Calculated properties

Task: estimate the PBEsol+U result for MnO₂ (manganese(IV) oxide) (Pbcn, #60).
Answer: I_IR of the most intense line 1262 km/mol per formula unit, volume-normalized sum of all IR mode intensities 160.30 km/mol per Å³, strength of the most intense infrared absorption line normalised to the summed strength of all lines 29 % and maximum zone-center phonon frequency without the nonanalytic correction 726 1/cm
In experiments on MnO2 (lambda, delithiated spinel, Fd-3m), the highest zone-centre phonon is 640 cm⁻¹ (powder, ex situ Raman mapping).